First-principles data

CoK2F6 in #225 / r2SCAN+U / volume 15 A^3/atom
La3As2Bi in P-3m1 / vdW-DF3-opt2 / volume 31 A^3/atom
InPt2Mg3 in #65 / DFT (r2SCAN) / volume 17 A^3/atom
Ru2La3Si4 in #12 / DFT (r2SCAN) / volume 21 A^3/atom
C12H12N2Te2 in #2, [001] axis strained uniaxially by -1.5% / rVV10 / volume 11 A^3/atom; vs measured: unstrained C12H12N2Te2 (P-1): volume 11.63 Å³/atom (93 K, diffraction)
Ti2Tl5Cl12 in #5 / r2SCAN+U+rVV10 / volume 28 A^3/atom
AgAlTi2O6 in Pnma / DFT (r2SCAN) / volume 11 A^3/atom
PuInCaCl6 in #163 / r2SCAN+rVV10 / volume 32 A^3/atom
Ti2CaBaO6 in #25 / hybrid DFT (HSE06) / volume 12 A^3/atom
InIr2Mg2 in #71 / DFT (r2SCAN) / volume 18 A^3/atom
N2BrCl in #15 / r2SCAN+rVV10 / volume 26 A^3/atom
MnSbO2I in #11 / hybrid DFT (HSE06) (remark: not the ground state) / volume 22 A^3/atom
NiRu3W2 in #8 / r2SCAN+rVV10 / volume 14 A^3/atom
AuI2 in #12 / r2SCAN+rVV10 / volume 35 A^3/atom
Y3Ga2Ge2 in C2/m / DFT (r2SCAN) / volume 22 A^3/atom
W2VNb in #225 / PET-OMAD-S (machine-learned potential) / volume 15 A^3/atom